Calculated properties

Gd2SCl4 (C2/c) was studied in hybrid DFT (HSE06), where its high-frequency dielectric constant equals 4.14, its refr. index equals 2.03, its optical birefringence equals 0.073, its electronic zero-frequency reflectivity R(0) equals 0.116 and its electronic polarizability volume equals 20.4 Å³ per formula unit.
In the lab, MgTiO3 (R-3) shows a bulk modulus of 161 GPa (single crystal, high-pressure single-crystal X-ray diffraction). Within DFT (r2SCAN), the magnesium titanium oxide MgTiO3 (I4/mcm, No. 140) is found to have a first-order pressure coefficient of the electronic gap of 4.3 meV/GPa, a calculated slope of Eg versus the natural logarithm of volume of -0.84 eV, a calculated volume deformation potential of the minimum direct band gap of -1.07 eV and a bulk modulus of 194 GPa.